DFT results

We ran r²SCAN+U on triclinic Mg1 Mn3 O8 Zn2 (space group P1, No. 1) and found that its volume per atom is 10.4 A^3/atom.
As measured, In1 K1 Te2 (I4/mcm) has a volume of 33.53 Å³/atom (diffraction). When tetragonal In1 K1 Te2 (space group I-4m2, No. 119) is calculated with rev-vdW-DF2, the volume per atom is 36.3 A^3/atom.
We ran PET-MAD-S 1.6 (machine-learned potential) on tetragonal Al2 Ir4 Mg1 Zn1 (space group I4/mmm, No. 139) and found that its volume per atom is 13.6 A^3/atom.
When monoclinic C1 Ge2 Ir2 La2 (space group C2/m, No. 12) is calculated with r²SCAN, the volume per atom is 19.8 A^3/atom.
We ran r²SCAN+SOC on hexagonal Ru3 W1 (space group P63/mmc, No. 194) and found that its volume per atom is 14.1 A^3/atom.
We ran PET-MAD-S 1.6 (machine-learned potential) on rhombohedral Br6 Li1 Na1 Sn2 (space group R3, No. 146) and found that its volume per atom is 32.4 A^3/atom.
We ran r²SCAN on hexagonal Ca1 Cu1 P1 (space group P63/mmc, No. 194) and found that its volume per atom is 18.3 A^3/atom.
When monoclinic F3 Fe4 O5 (space group Pc, No. 7) is calculated with r²SCAN+U, the volume per atom is 10.7 A^3/atom.